{"formula": "triclinic C10H10Cl2HgN6O2", "sg": "P-1", "xc": "optPBE-vdW", "atomic volume [Å³/atom]": 11, "experiment": "volume 11.54 Å³/atom (298 K, diffraction)"}